CsCaAs (Pnma) | hybrid DFT (HSE06) | calculated energy gap 2.32 eV
Cs2TaTlPo4 (I-42m) | r2SCAN+rVV10 | volume per atom 44.2 A^3/atom
rocksalt scandium arsenide | DFT (PBE) | volume per atom 20.7 A^3/atom; vs experiment: volume = 20.39 Å³/atom (diffraction)
Y3SnC (Pm-3m) | DFT (r2SCAN) | electrical resistivity of a square nanowire 8 nm wide at 300 K (r2SCAN) 68.9 μΩ·cm
RbNbWO6 (P212121), no spin | DFT (r2SCAN) | mass density 5.42 g cm⁻³ | cohesive energy per atom 6.19 eV atom⁻¹
perovskite potassium cobalt fluoride | spin-polarised G₀W₀@HSE06 | separation between the conduction band edge and the lowest unoccupied d level in G₀W₀ starting from HSE06 0.44 eV
W2N3H (P6_3/mmc) | rev-vdW-DF2 | formation enthalpy -0.49 eV atom⁻¹
LaSbO (P4/nmm), element: Sb | DFT (r2SCAN) | electric field gradient Vzz at the Sb site -41.71 10²¹ V/m² | EFG asymmetry parameter η at Sb 0.00 | nuclear quadrupole coupling constant (NQCC) of ¹²¹Sb 547.6 MHz | highest ¹²¹Sb NQR frequency 164.3 MHz
Mn2ZnAs2 (P4_2/nmc) | DFT (r2SCAN) | electron effective mass for density of states calculations 4.19 m_e | smallest principal value of the conduction-band effective mass tensor 1.07 m_e | largest principal value of the conduction-band effective mass tensor 1.54 m_e | vertical energy gap from the conduction band edge to the next band up 0.57 eV | valence-band DOS effective mass 2.72 m_e | minimum eigenvalue of the hole effective-mass tensor 0.93 m_e
pyrochlore sodium antimonate | DFT (r2SCAN) | mass density 4.74 g cm⁻³ | formation energy with respect to competing phases 40 meV atom⁻¹ | cohesive energy per atom 4.18 eV atom⁻¹; vs experiment: NaSbO3 (brizziite, R-3): density = 4.95 g/cm³ (calculated from X-ray cell)
gallium vanadate (C222_1) | r2SCAN+U | mass density 2.82 g cm⁻³
cubic perovskite TlMnCl3 (Pm-3m) | DFT (r2SCAN) | G 19 GPa | modulus of elasticity 50 GPa